Calculated properties

Crystal & Space group & Case & Method & Result & expt. \\
\hline
Ga₂O₃ (gallia) & #164 & - & r²SCAN+rVV10 & net spin moment 0.0 μ_B/atom & - \\
HfSiC₂ & #156 & - & TPSS & average electron effective mass 0.34 m0 & - \\
CI₆Cl₃ & #8 & - & r²SCAN+D4 & calculated energy band gap 1.2 eV & - \\
LaCoSi & P4/nmm & - & r²SCAN & calculated energy band gap 0.0 eV & - \\
CaPtGe & P213 & - & r²SCAN & formation enthalpy -0.9 eV/atom & - \\
Si7C & I-42m & - & PBE & modulus of rigidity (G) 75 GPa; Young's modulus 183 GPa & - \\
CsRu(PO₄)₂ & #164 & - & r²SCAN & average volume per atom 17 Å3/atom & - \\
Zn₃S₂Se & #119 & -1.5% (001) biaxial strain, out-of-plane dimension fixed & LDA & average electron effective mass 0.14 m0 & - \\
Ni₂ScRuO₆ & #146 & - & r²SCAN+U & highest magnetic moment on any atom 1.65 Bohr magnetons; energy change from FM to the most stable non-FM ordering -89 meV per magnetic atom & - \\
chalcopyrite AgInSe2 & I-42d & (110) surface, 8.8 Å film & LAK & surface ionization potential 5.9 eV & - \\
CsFeO2 & P63mc & - & r²SCAN+U & mass density 4.55 g/cm3; signed distance to the hull of all other phases (positive above) 21 meV/atom & - \\
Na₂MnSe₂ & #72 & - & r²SCAN+rVV10 & formation enthalpy -1.2 eV/atom & - \\
Rb₂TlSn₃F₉ & #38 & - & r²SCAN & calculated energy band gap 3.8 eV & - \\
TaN & P-62m & +4.5% shear strain between [11-20] and [1-100] & PBE & density of states N(E) averaged over approximately E_F ± 0.2 eV 0.099 states/eV per atom; ΔE vs. the undeformed cell 12.01 meV/atom; shear stress 7.488 GPa & - \\
La₂Al₂I & #194 & - & r²SCAN+rVV10 & net spin moment 0.0 μ_B/atom & - \\
Cs₂MgCrCl₆ & #12 & - & r²SCAN+U+rVV10 & highest magnetic moment on any atom 3.45 Bohr magnetons; volume magnetization μ_0M 0.00 T; energy change from FM to the most stable non-FM ordering -1 meV per magnetic atom & - \\
CaRh₂B₂N & #139 & - & PBEsol with the coupling to phonons & Sommerfeld constant γ 5.31 mJ/(mol K²) & - \\
K₂B₃O₄F(BF₄)₂ & #1 & - & PBE & formation enthalpy -2.8 eV/atom & - \\
RhCuIn₂ & #123 & - & PBEsol & elastic modulus C13 126.1 GPa; elastic modulus C33 150.0 GPa; elastic modulus C44 61.19 GPa; Drude plasma energy ħω_p averaged over directions 5.670 eV; intraband plasma energy for polarisation parallel to the basal plane 5.300 eV; c-axis Drude plasma frequency 6.344 eV & - \\
NaLaTi2O6 & R32 & - & r²SCAN & average volume per atom 12 Å3/atom & - \\
ordered Ba₀.₇₅Ca₀.₂₅F₂ & #221 & - & r²SCAN & mass density 4.62 g/cm3; signed distance to the hull of all other phases (positive above) 42 meV/atom; cohesion energy 5.43 eV/atom & - \\
B1 strontium sulphide & - & +3.6% isotropic strain within the (001) plane & GW (G0W0 from LDA) & calculated energy band gap 4.1 eV & unstrained SrS (Fm-3m): band gap 4.32 eV (an indirect gap, at an unstated temperature) \\
Mg₁₂Ni₂Sn₃ & #139 & - & r²SCAN & net spin moment 0.0 μ_B/atom & - \\
FeCo₂Be & #123 & - & r²SCAN & highest magnetic moment on any atom 2.95 Bohr magnetons; volume magnetization μ_0M 0.00 T; absolute spin polarisation at the Fermi level 0.0 %; energy change from FM to the most stable non-FM ordering -17 meV per magnetic atom & - \\
infinite-layer LaNiO₂ & - & - & r²SCAN linear response, mean field & molecular-field Néel point from a linear-response calculation 352 K & - \\
Rh3PS4 & Cc & - & r²SCAN & mass density 6.19 g/cm3; signed distance to the hull of all other phases (positive above) 48 meV/atom; cohesion energy 4.60 eV/atom & - \\
AuMo₂S₄Br & #25 & - & r²SCAN+rVV10 & net spin moment 0.0 μ_B/atom & - \\
Ca₂GaAlSi₂ & #156 & - & r²SCAN+rVV10 & formation enthalpy -0.5 eV/atom & - \\
rhombohedral germanium monotelluride & - & -2% isotropic strain within the (0001) plane & PET-OMAD-S (machine-learned potential) & softest optical mode frequency at q = 0 (negative if unstable) 95.34 cm^-1 & - \\
SnSiO4 & - & (010) film, about 9 Å thick ({100} on the underlying tetragonal axes), with S for the outermost O & HSE06 & calculated energy band gap 2.2 eV & - \\
HgCd3Se4 & C2/m & - & r²SCAN+rVV10 & net spin moment 0.0 μ_B/atom & - \\
ordered Ta₀.₅Nb₀.₅C & #166 & - & LAK & calculated energy band gap 0.0 eV & - \\